Computed values

- ZnHfF6 [P42/m]: r2SCAN meta-GGA average volume per atom 11 Å³/atom
- C15 Mo2Zr, +2.4% biaxial strain parallel to (001): r2SCAN meta-GGA average volume per atom 19 Å³/atom; vs measured: unstrained Mo2Zr (Fd-3m): volume 17.92 Å³/atom (diffraction)
- Cu2LaSi2 [I4/mmm]: rev-vdW-DF2 average volume per atom 17 Å³/atom
- CuLiAs [F-43m]: r2SCAN meta-GGA average volume per atom 16 Å³/atom